We ran r2SCAN+rVV10 on ordered CuInTe1.5S0.5 (C2) and found that its calculated least direct gap is 0.43 eV and its calculated band gap with spin-orbit coupling is 0.31 eV.
When CdF8Sb2 (C2/c) is calculated with HSE06, the calculated least direct gap is 5.22 eV and the calculated band gap with spin-orbit coupling is 5.13 eV.
We ran HSE06 on CuPRbS4 (I4/mcm) and found that its calculated least direct gap is 1.95 eV.
We ran r2SCAN+rVV10 on AgInTe3Zn (I-42d) and found that its calculated least direct gap is 0.82 eV.
When zinc diarsenide (P2_1/c) is calculated with HSE06, the calculated least direct gap is 0.92 eV. In the lab, it shows a band gap of 0.9 eV (298 K).
When sodium metaniobate (R3c) is calculated with HSE06, the calculated least direct gap is 4.30 eV. In experiments on NaNbO3 (Pbcm), the smallest direct gap is 4.45 eV (295 K, spectroscopic ellipsometry).
When HgZnS2 (Pnma) is calculated with HSE06, the calculated least direct gap is 1.81 eV, the calculated band gap with spin-orbit coupling is 1.81 eV and the calculated least direct gap with spin-orbit coupling is 1.81 eV.
We ran HSE06 on PbMgSn2Cl8 (P2/m) and found that its calculated least direct gap is 3.78 eV, its calculated band gap with spin-orbit coupling is 3.21 eV and its calculated least direct gap with spin-orbit coupling is 3.21 eV.
When AsS3Sc3 (Pm-3m) is calculated with HSE06, the calculated least direct gap is 0.46 eV and the calculated band gap with spin-orbit coupling is 0.39 eV.
When F6KSe (R-3m) is calculated with HSE06, the calculated least direct gap is 1.74 eV.
We ran HSE06 on C15H6BrF4N (P-1) and found that its calculated least direct gap is 2.86 eV and its calculated band gap with spin-orbit coupling is 2.86 eV.
When NO5Sc3Zr (I2_12_12_1) is calculated with HSE06, the calculated least direct gap is 4.14 eV.
We ran HSE06 on RbK2PuBr6 (P21/c) and found that its calculated least direct gap is 3.62 eV.
We ran r2SCAN+rVV10 on In5Se7Tl (P2_1/m) and found that its calculated least direct gap is 0.47 eV and its calculated band gap with spin-orbit coupling is 0.45 eV.
When BaFe4Mn2O11 (Cc) is calculated with HSE06, the calculated least direct gap is 2.54 eV.
When bismuth copper selenium oxide (P4/nmm) is calculated with HSE06, the calculated least direct gap is 1.26 eV, the calculated band gap with spin-orbit coupling is 0.74 eV, the density is 8.83 g/cm³ and the energy above competing phases is -43 meV/atom. As measured, BiCuOSe (P4/nmm) has a band gap of 0.8 eV (tetragonal ZrCuSiAs type, powder, 300 K, UV-Vis diffuse reflectance) and a density of 8.9 g/cm³ (ZrCuSiAs type, 298 K, theoretical density from lattice parameters).